Simulation summary

## W2Se3Te (P1), Sb substituting for Se (site 6 of 6), 1 in 12
HSE06+D3(BJ) results
calculated largest Eg near the Fermi energy: 0.886 eV
calculated E_LUMO − E_HOMO: 0.000 eV

## CaZrSi2O7 (C2), Ge substituting for Si, 1 in 6
DFT (PBEsol) results
calculated largest Eg near the Fermi energy: 4.747 eV
calculated E_LUMO − E_HOMO: 4.747 eV

## InGa3Al4As8 (Pm)
DD-RSH-CAM results
calculated largest Eg near the Fermi energy: 1.694 eV
calculated E_LUMO − E_HOMO: 1.694 eV

## Mg2TiIn3S8 (R-3m), neutral Ti-on-Mg antisite, 28-atom cell
HSE06 hybrid DFT results
remark: doubtful
calculated largest Eg near the Fermi energy: 0.978 eV

## Na2Ba2UO2S4 (P-1)
DD-r2SCANH results
calculated largest Eg near the Fermi energy: 3.190 eV
calculated E_LUMO − E_HOMO: 3.190 eV

## indium gallium zinc oxide (R3m), selenium-for-gallium substitution (Se_Ga), 1 out of 4
vdW-DF-C09 results
remark: doubtful
calculated largest Eg near the Fermi energy: 0.511 eV
measured: undoped InGaZnO4 (R-3m): band gap 3.5 eV (single crystal)

## Al3In5P7Sb (Pm)
HSE06 hybrid DFT results
calculated largest Eg near the Fermi energy: 1.448 eV
calculated E_LUMO − E_HOMO: 1.448 eV

## Zn3V2O8 (Cmce), Pb substituting for V, 1 in 4
DSH results
calculated largest Eg near the Fermi energy: 1.742 eV
calculated E_LUMO − E_HOMO: 1.006 eV
total magnetic moment per cell: 1 μB
largest on-site spin moment: 0.484 μB
measured: undoped Zn3V2O8 (Cmce): band gap 2.96 eV (powder, UV-vis absorption edge with integrating sphere)